DFT results

compound  space group  system  theory  atomic volume [Å³ per atom]  observed
CuCdCr4Se8  F-43m  -  r2SCAN  21.3  -
KPaP2  R-3m  -  r²SCAN+rVV10  27.4  -
Zr3Zn2Sn  P4/mmm  -  PET-OMAD-S (machine-learned potential)  19.0  -
CsBa2Pd2Si15  Imma  no spin  r2SCAN  21.4  -
Li4Fe7O12  C2/m  -  r²SCAN+U  9.7  -
KCu3P3O8F6  C2/c  -  r2SCAN  13.1  volume 12.78 Å³/atom (120 K, diffraction)
Au2Bi  I4/mmm  -  r2SCAN  21.6  Au2Bi (Fd-3m): volume 20.87 Å³/atom (diffraction)
Nb3Ta2Mo2  R-3m  -  vdW-DF3-opt1  16.9  -
gamma′-Fe4N  Pm-3m  -  LDA  9.5  Fe4N (P-43m): volume 10.89 Å³/atom (diffraction)
Al4GeSiAs4  R3m  -  HSE06  22.7  -
SbAs3O4F4  P1  -  r²SCAN+D3(BJ)  16.6  -
Ir(SH)S  R3m  -  r²SCAN+rVV10  16.3  -
NiO  P42/mmc  -  HSE06  9.7  NiO (Fm-3m): volume 9.08 Å³/atom (diffraction)
C6H20Br2N2O2  P-1  -  r²SCAN+rVV10  8.8  volume 9.42 Å³/atom (293 K, diffraction)
InTeS  Cmcm  P = 3 GPa  PBEsol  24.1  -
Ba3Zn2Bi4  C2/m  -  r²SCAN+rVV10  34.9  -
Sr2HfTiO6  P4/mmm  at 5 GPa  WC  12.5  -
TlRbLi2TeSe  P4mm  1 + 1 superlattice  MACE-MPA-0 (machine-learned potential)  29.4  -
Cs2YThS4  P2/m  -  r²SCAN+rVV10  29.3  -
SrCaBi2  P4/mmm  -  r²SCAN+rVV10  32.2  -
K2CdCl2Br2  I4/mmm  -  SOGGA  30.9  -
CaRu2B6  Immm  -  r2SCAN  9.9  -
NaCoH2BP2O9  P21/c  -  r²SCAN+U  10.6  -
Ba5PN5  C2/m  -  r2SCAN  24.0  -